| crystal | symmetry | system | functional | remark | volume [Å³ per atom] | observed |
|---|---|---|---|---|---|---|
| As2SSc6Se3 | C2 | - | HSE03 | - | 20 | - |
| C9H4BrN3S2 | P21/c | - | r2SCAN+D3(BJ) | - | 13 | volume 13.59 Å³/atom (293 K, diffraction) |
| Ba2AuCuAs2 | Amm2 | - | r2SCAN+rVV10 | - | 26 | - |
| Hf3Zn3N | Fd-3m | - | r²SCAN | - | 15 | - |
| C2O4Pb | C2/c | +0.8% (010) biaxial strain | r2SCAN+rVV10 | - | 13 | - |
| BiCd2In2SbSe2 | Pm | periodic 1/1 multilayer | PBEsol | - | 32 | - |
| Cd4HfIr5 | P4/mmm | - | PBEsol | - | 16 | - |
| H2O2Sr | Pnma | - | B3LYP | - | 12 | - |
| Zr2TiNi4Si4 | Imm2 | - | PBEsol | - | 14 | - |
| S2Se3TeTi3 | P3m1 | - | rVV10 | - | 22 | - |
| Al3As4In | Pmm2 | - | HSE06 | - | 24 | - |
| CaH2Br2 | P-1 | - | r²SCAN | - | 22 | - |
| Hf2RuSi2 | C2/m | - | r²SCAN | - | 16 | - |
| AuSc3N2 | P63/mmc | - | r²SCAN | - | 14 | - |
| AcCeCs2S4 | P2/m | - | r2SCAN+rVV10 | - | 33 | - |
| La2Mn2O3Te2 | I4/mmm | - | HSE06 | - | 20 | - |
| half-Heusler BiRhTi | - | - | LDA | - | 19 | - |
| BaAg2In9 | P6/mmm | - | r²SCAN | - | 27 | - |
| Ag3GaSn4Sr2 | P-4m2 | - | r²SCAN | - | 25 | - |
| moganite (O2Si) | - | -0.8% (010) biaxial strain | r²SCAN | - | 12 | unstrained O2Si (C2/c): volume 12.67 Å³/atom (298 K, diffraction) |
| LaSb | P4/mmm | - | PBEsol | - | 30 | LaSb (Fm-3m): volume 34.17 Å³/atom (diffraction) |
| F6MgNaZn | P42nm | - | r²SCAN | - | 12 | - |
| O9Sc2Sr3Ti | P-3m1 | - | SevenNet-0 (machine-learned potential) | - | 13 | - |
| WZ AsIn | - | +3% [0001] uniaxial strain | PET-MAD-S 1.6 (machine-learned potential) | - | 29 | unstrained AsIn (F-43m): volume 27.79 Å³/atom (diffraction) |
| Ga11PdSr | C2/m | - | r²SCAN | - | 19 | - |
| Nb4PdTa3 | Pmmm | - | r²SCAN | - | 18 | - |
| Ni5Rh2 | C2/c | - | r²SCAN | - | 12 | - |
| Ir2PtTi3 | P4/mmm | -1.2% (001) biaxial strain | mBEEF | - | 14 | - |
| CdCu2S2SiTe2 | C2 | -2% [001] uniaxial strain | PET-OMat-S (machine-learned potential) | - | 24 | - |
| AuGeTe4 | C2/m | +2.4% (010) biaxial strain | BEEF-vdW | - | 30 | - |
| ZrTe | P4/nmm | -1.2% biaxial strain in the (001) plane | vdW-DF3-opt1 | - | 24 | unstrained ZrTe (P-6m2): volume 23.68 Å³/atom (diffraction) |
| HgMnTe2 | P3m1 | - | PET-OMat-S (machine-learned potential) | not the ground state | 34 | - |